Simulation summary

GaMg4Pd3 (P4/mmm) by r²SCAN -> plasma frequency 6.58 eV, rms band velocity at the Fermi level 9.45 ×10⁵ m/s, resistivity–mean free path product (ρλ) 11.4 ×10⁻¹⁶ Ω m², smallest principal plasma frequency 6.29 eV, Drude plasma energy (maximum over directions) 6.72 eV, ρλ product along the best axis 10.6 ×10⁻¹⁶ Ω m²
AlCrHfRu(110) (F-43m), 11.0 Å film by GGA-PBEsol -> magnetic moment 0.7 μB per atom
Ca2Se4TeZn3 (Imm2) by r²SCAN -> ΔEf -1.2 eV/atom
magnesium metasilicate post-perovskite by r²SCAN -> hole Fröhlich mass 2.8 m_0, electron Fröhlich mass 0.40 m_0
Ge2Si3Sn2 (R3m), -0.8% biaxial strain in the (0001) plane by vdW-DF -> calculated electronic band gap 0.0 eV
Ag2In (Cmcm), +0.75% biaxial strain in the (001) plane by SevenNet-0 (machine-learned potential) -> lowest optical-branch frequency at the BZ center (negative for an imaginary mode) 46.12 cm⁻¹
Si2N2O glass, Eu(Si) by HSE (remark: this method failed its lab check in oxides; a learned potential made the glass; the carrier often lies away from the defect) -> σ of ε(0/-1) − E_VBM over sites 0.33 eV
FePd3 (Imm2) by r²SCAN -> intensity reflection coefficient at 450 nm 62 %, intensity reflection coefficient at 550 nm 63 %, intensity reflection coefficient at 633 nm 66 %, intensity reflection coefficient at 650 nm 66 %
BaIn2MgZn2 (P-3m1) by r²SCAN -> highest nuclear quadrupole resonance frequency of indium 33.4 MHz
ErH3O12S3-II by r²SCAN -> ΔEf -1.7 eV/atom
CsCuTe3 (C2/c) by HSE -> mean atomic volume 38 A^3/atom
P2ReTa(11-24) (P-6m2) by r²SCAN -> WF 4.5 eV
GeNiSn2Sr (I4mm), V(Ge)^0, 25-atom cell by GGA-PBEsol -> electronic DOS in a window of about ±0.4 eV centered on the Fermi energy 0.387 states/eV per atom
Ca3Fe2O12W2 (R3m) by r2SCAN+U -> ΔEf -2.5 eV/atom
zircon-type praseodymium vanadate by r²SCAN -> ε∞ 3.89, ionic permittivity 6.60, index of refraction (n) 1.97, birefringence Δn 0.204, below-gap reflectance 0.107, clamped-ion polarisability 10.4 Å³ per formula unit
C3H6S (P2_1/c), at 1.5 GPa by r2SCAN+D3(BJ) -> mean atomic volume 9 A^3/atom
ordered Mg0.125Cd0.875Te (F-43m) by r2SCAN and r2SCAN+rVV10 -> largest linear electro-optic coefficient 5.86 pm/V, maximum electro-optic figure of merit n³r 110 pm/V, max. EO figure of merit n³r/εr (εr parallel to the field) 11.1 pm/V, index of refraction (n) 2.66
HfMgN2 (Pnma) by r²SCAN -> ΔE_hull 49 meV atom⁻¹, crystal binding energy relative to isolated atoms 6.04 eV/atom, D_calc 7.38 g/cm3, ΔEf with SOC -1.630 eV/atom
CuFS2 (C222_1) by HSE -> calculated electronic band gap 0.0 eV
B2 RhGa (Pm-3m) by r²SCAN -> mean atomic volume 14 A^3/atom; vs experiment: volume 13.55 Å³/atom (diffraction)
BBaCuSe3 (C2/m), at 2 GPa by HSE -> calculated lowest direct bandgap 1.670 eV
Mn3FeO4 (C2/m) by r2SCAN+U -> D_calc 5.47 g/cm3, energy above the convex hull of competing phases 14 meV atom⁻¹
Al4AuBa2In3 (P-4m2) by r²SCAN -> partial DOS of Ba 5d states at EF per eV and Ba atom 0.37, partial DOS of Au 5d states at EF per eV and Au atom 0.10, partial DOS of In 5s states at EF per eV and In atom 0.021, partial DOS of In 5p states at EF per eV and In atom 0.25, partial DOS of Al 3p states at EF per eV and Al atom 0.31
VHSe (P21/m) by r2SCAN+rVV10 -> resistivity × MFP, worst axis 465 ×10⁻¹⁶ Ω m²
ordered BaTe0.2S0.8 (C2/m), at 300 K by r2SCAN+rVV10 -> κL 2.9 W/m·K, lattice thermal conductivity κl in the absence of isotopic disorder 2.9 W/m·K, κ_lat (grain size 100 nm) 1.8 W/m·K, phonon thermal diffusivity Dph 2.5 mm²/s, constant-volume heat capacity 1.16 MJ/(m³ K), anharmonic phonon linewidth as a percentage of phonon frequency (weighted by heat capacity) 2.8
AgMgSe4Zn2 (I-42m), Ag(Mg)^0, 32-atom cell, from the pure elements by rev-vdW-DF2 (remark: doubtful: it includes the strain energy of another functional's geometry) -> formation enthalpy 2.5 eV
Ba3InS6Y (R-3c) by r2SCAN+rVV10 -> ΔE_hull 0.0 meV atom⁻¹, crystal binding energy relative to isolated atoms 5.06 eV/atom, D_calc 4.61 g/cm3
GaO6ScTe (P-31c) by r2SCAN + SOC -> electronic band gap at the r2SCAN+SOC level 3.98 eV
Ca2Ga12Pt (P4/mmm) by r²SCAN -> average QTAIM atomic volume of Ca 14.6 Å³, average QTAIM atomic volume of Pt 23.5 Å³, average QTAIM atomic volume of Ga 19.7 Å³
GaLa3OS5(001) (Pnma), terminated by S over GaS by r²SCAN -> surface energy per unit area 0.5 J/m^2
F7IrLa (P2_1/c) by r²SCAN -> ΔE_hull 0.0 meV atom⁻¹, crystal binding energy relative to isolated atoms 4.83 eV/atom, D_calc 5.37 g/cm3, ΔEf with SOC -2.939 eV/atom, SOC-corrected cohesive energy 4.76 eV/atom
Au2Cu3Zn2 (C2/m) by r²SCAN -> ΔEf -0.1 eV/atom